half-Heusler HfNiSi by PBEsol → elastic constant C44 94.67 GPa, Poisson's ratio (Hill average) 0.262, longitudinal speed of sound in a polycrystal 5.596 km/s, transverse speed of sound in a polycrystal 3.178 km/s, elastic Debye temperature 420.9 K
TaMoN in P3m1 by PET-OMat-S (machine-learned potential) → elastic constant C44 60.57 GPa, Poisson's ratio (Hill average) 0.358, longitudinal speed of sound in a polycrystal 5.319 km/s, transverse speed of sound in a polycrystal 2.504 km/s, elastic Debye temperature 356.9 K
In2PN in P-4m2 by PBEsol → elastic constant C44 43.38 GPa, Poisson's ratio (Hill average) 0.330, Vickers hardness (empirical estimate) 5.325 GPa, longitudinal speed of sound in a polycrystal 4.926 km/s, transverse speed of sound in a polycrystal 2.483 km/s, elastic Debye temperature 305.7 K
CaCo2Ge2 in I4/mmm by PET-OMAD-S (machine-learned potential) → elastic constant C44 67.05 GPa, Poisson's ratio (Hill average) 0.251, longitudinal speed of sound in a polycrystal 5.411 km/s, transverse speed of sound in a polycrystal 3.121 km/s, elastic Debye temperature 412.9 K
layered LiRhO2 by PET-OMAD-S (machine-learned potential) → elastic constant C44 35.57 GPa, Poisson's ratio (Hill average) 0.323, longitudinal speed of sound in a polycrystal 5.417 km/s, transverse speed of sound in a polycrystal 2.768 km/s, elastic Debye temperature 438.9 K
hexagonal lithium phosphide by PET-OMat-S (machine-learned potential) → elastic constant C44 24.93 GPa
fcc calcium in Fm-3m by PBEsol → elastic constant C44 13.70 GPa, Poisson's ratio (Hill average) 0.305, longitudinal speed of sound in a polycrystal 4.186 km/s, transverse speed of sound in a polycrystal 2.217 km/s, elastic Debye temperature 214.7 K [expt.: C44 14 GPa (single crystal), Poisson's ratio 0.31 (fcc, polycrystal), longitudinal speed of sound 4180 m/s, or 4.18 km/s (α (Cu type, fcc)), transverse speed of sound 2.49 km/s, Debye temperature 230 K (compiled low-temperature limit)]
LiGa2 in Fm-3m by r2SCAN → elastic constant C44 7.88 GPa, Drude plasma energy (mean over directions) 9.518 eV, resistivity times mean free path, ρλ (mean over directions) 7.242 10⁻¹⁶ Ω m², Poisson's ratio (Hill average) 0.422, longitudinal speed of sound in a polycrystal 3.264 km/s, transverse speed of sound in a polycrystal 1.198 km/s
α-scandium by PET-OMAD-S (machine-learned potential) → elastic constant C44 25.98 GPa, Poisson's ratio (Hill average) 0.278, longitudinal speed of sound in a polycrystal 5.096 km/s, transverse speed of sound in a polycrystal 2.826 km/s, elastic Debye temperature 326.6 K [expt.: C44 27.7 GPa (hcp, single crystal, 298 K), Poisson's ratio 0.279 (polycrystal, 295 K), longitudinal speed of sound 5.57 km/s (polycrystal, transducer transit time), transverse speed of sound 3.07 km/s (polycrystal, transducer transit time), Debye temperature 359 K]
YAlN2 in P3m1 by PET-OMAD-S (machine-learned potential) → elastic constant C44 14.17 GPa, Poisson's ratio (Hill average) 0.404, longitudinal speed of sound in a polycrystal 6.155 km/s, transverse speed of sound in a polycrystal 2.474 km/s, elastic Debye temperature 345.2 K
Heusler LuPd2In in Fm-3m by PBEsol → elastic constant C44 59.06 GPa, Poisson's ratio (Hill average) 0.357, longitudinal speed of sound in a polycrystal 3.967 km/s, transverse speed of sound in a polycrystal 1.870 km/s, elastic Debye temperature 238.6 K
ordered InP0.5As0.5 in I-42d by LDA → elastic constant C44 41.15 GPa, Poisson's ratio (Hill average) 0.298, Vickers hardness (empirical estimate) 4.630 GPa, longitudinal speed of sound in a polycrystal 4.455 km/s, transverse speed of sound in a polycrystal 2.391 km/s, elastic Debye temperature 268.4 K
ordered GaP0.5Sb0.5 in P-4m2 by PET-OMAD-S (machine-learned potential) → elastic constant C44 43.73 GPa, Poisson's ratio (Hill average) 0.263, Vickers hardness (empirical estimate) 5.183 GPa, longitudinal speed of sound in a polycrystal 4.596 km/s, transverse speed of sound in a polycrystal 2.607 km/s, elastic Debye temperature 299.1 K
TiHfCAs in P3m1 by PET-MAD-S 1.6 (machine-learned potential) → elastic constant C44 77.12 GPa, Poisson's ratio (Hill average) 0.264, longitudinal speed of sound in a polycrystal 5.363 km/s, transverse speed of sound in a polycrystal 3.039 km/s, elastic Debye temperature 411.9 K
KMgP in P4/nmm by PET-OMAD-S (machine-learned potential) → elastic constant C44 14.72 GPa, highest zone-centre vibration of the computed cell 337.9 cm⁻¹, Poisson's ratio (Hill average) 0.227, longitudinal speed of sound in a polycrystal 5.188 km/s, transverse speed of sound in a polycrystal 3.083 km/s, elastic Debye temperature 349.9 K